Task: estimate the HSE06 result for ordered In0.5Al0.5P0.5As0.5 in Pmm2, No. 25 (-1.5% [001] uniaxial strain).
Answer: frequency of the lowest Γ-point optical mode (negative values denote imaginary frequencies) 51.84 cm⁻¹

Task: estimate the r2SCAN result for La3Zn2Sn in P-3m1, No. 164.
Answer: calculated energy band gap 0.00 eV

Task: estimate the SOGGA11 result for RbTlRuF6 in F-43m, No. 216 (lattice parameters set to KTlRuF6 values).
Answer: calculated energy band gap 0.00 eV

Measurements on SrAl4O7 (C2/c) find an optical gap of 5.11 eV (powder, doped with 15% Dy3+, combustion synthesis, UV absorption).
Q: What does r2SCAN give for SrAl4O7 (strontium dialuminate) in Pmn2_1, No. 31?
A: The calculated Eg^dir is 4.92 eV.

Task: estimate the HSE06+SOC result for Sr2CaBN3 in P4/mmm, No. 123.
Answer: intrinsic Scc(900 K) -1038 uV/K

Task: estimate the r2SCAN result for Ca2Cu3Ga2 in C2/m.
Answer: σ_abs/V for a small spherical nanoparticle in water at λ = 400–700 nm 25 μm²/μm³ and σ_abs/V for a small spherical nanoparticle in water at λ = 700–1350 nm 4.8 μm²/μm³

In experiments on AlAs (F-43m), the volume is 22.67 Å³/atom (diffraction).
Task: estimate the r2SCAN+rVV10, at 300 K with vibrations result for zinc-blende AlAs in F-43m.
Answer: r2SCAN volume at room temperature including vibrational effects 22.86 Å³/atom

Q: What does r2SCAN give for CoAuSn4 in P4/mmm, No. 123?
A: The net spin moment is 0.09 μB/atom.

Task: estimate the r2SCAN result for La3Al2Ge2 in C2/m, No. 12.
Answer: bare plasma frequency ωpl 2.52 eV, Fermi velocity vF (rms) 3.61 ×10⁵ m/s, bulk resistivity × electron mean free path 29.4 ×10⁻¹⁶ Ω m², lowest plasma frequency ωp 2.41 eV, largest principal plasma frequency 2.64 eV and electrical resistivity times electron mean free path (ρ·λ) for transport along the best axis 28.0 ×10⁻¹⁶ Ω m²

Q: What does r2SCAN+rVV10 give for MgCdSe2 in R3m?
A: The average on-site force constant of Mg is 95 N/m, the average on-site force constant of Cd is 93 N/m and the average on-site force constant of Se is 116 N/m.

Q: What does r2SCAN+rVV10 give for KNbPSe5 in C2/m?
A: The effective hole mass parallel to b is 4.8 mₑ, the effective mass of holes at 11° to the a-axis is 5.3 mₑ and the m* of holes at 11° from the normal to (001) is 10 mₑ.

Task: estimate the r2SCAN result for ZnInAlS4 in I-4, No. 82 (remark: signs depend on the cell's orientation).
Answer: ionic contribution to the Pockels coefficient r41 -0.94 pm/V, ionic contribution to the Pockels coefficient r63 -0.48 pm/V, ionic contribution to the Pockels coefficient r51 0.03 pm/V and ionic contribution to the Pockels coefficient r13 0.07 pm/V

Q: What does r2SCAN give for Mn3Fe in Pmm2, No. 25?
A: The average QTAIM atomic volume of Mn is 13.7 Å³ and the average QTAIM atomic volume of Fe is 14.4 Å³.

Q: What does r2SCAN and r2SCAN+rVV10 give for BaSnSeS in P6_3mc, No. 186?
A: The static relative permittivity is 20.4.

Task: estimate the N12 result for LiLa2FeO6 in R-3, No. 148 (remark: not the ground state).
Answer: highest spin magnetic moment among all atomic sites 2.167 μB

Task: estimate the r2SCAN result for CuRhAsO6 in P-31c, No. 163.
Answer: root mean square atomic displacement (O, ∥ c, 298 K) 0.078 Å and root mean square atomic displacement (O, ⊥ c, 298 K) 0.075 Å

Task: estimate the r2SCAN+rVV10 result for amorphous Ga57In43 oxide (remark: a learned potential made the glass).
Answer: minimum thermal conductivity at room temperature (Cahill-Pohl model) 0.97 W/mK, Cahill-Pohl lower limit to the thermal conductivity at high T 1.1 W/mK, longitudinal wave velocity 5.25 km s⁻¹ and shear-wave velocity VS 2.68 km s⁻¹

Q: What does r2SCAN+rVV10 give for C11H12Br2N2Pd in P-1?
A: The average QTAIM charge of N is -1.31 e, the average QTAIM charge of H is 0.10 e, the average QTAIM charge of Pd is 0.52 e, the average QTAIM charge of C is 0.18 e and the average QTAIM charge of Br is -0.52 e.

Q: What does r2SCAN give for the point defect V_Ca^0 in Ca5Ir3O12 in P-62m, No. 189 (Wyckoff 3f, x = 0.28, y = 0, z = 0, calcium-rich growth conditions)?
A: The formation energy before geometry optimization is 7.59 eV and the total moment difference (final − initial) is 0.2 μB.

Task: estimate the r2SCAN+SOC result for BaSr3Ge2 in Pmc21 (remark: The undoped crystal's own electrons and holes change the coefficient by 10 μV/K or more up to 10¹⁸ per cm³ at 600 K and up to 10¹⁹ at 900 K, and the second set's often at heavier doping and lower temperature too. Those values, of which some even have their sign reversed, hang on the gap, and on giving electrons and holes the same relaxation time. r2SCAN usually makes a gap too narrow. HSE06 gives these bands a gap of 0.54 eV).
Answer: ratio of electrical conductivity to relaxation time at room temperature without doping 0.0011 ×10¹⁸ per Ω m s, ratio of electrical conductivity to relaxation time at 600 K without doping 0.10 ×10¹⁸ per Ω m s and ratio of electrical conductivity to relaxation time at 900 K without doping 0.60 ×10¹⁸ per Ω m s

Q: What does HSE06 give for a Cu2Te2O5Cl2(001) slab in P-4, No. 81 (top layer Cu2O2, then 2 Cl, from the bulk band edges)?
A: The surface electron affinity χ is 4.51 eV.

Q: What does LDA give for IrNiCuAl3 in P4mm, No. 99?
A: The average volume per atom is 12.4 Å³/atom.

Task: estimate the r2SCAN result for post-aragonite strontium carbonate in Pmmn, No. 59.
Answer: valence-band Fröhlich constant 8.46 and average ħω_LO 40 meV

Task: estimate the HSE06 result for InOF (indium oxide fluoride) in P4_12_12, No. 92.
Answer: calculated Eg^dir 3.20 eV and calculated electronic band gap Eg with SOC included 3.20 eV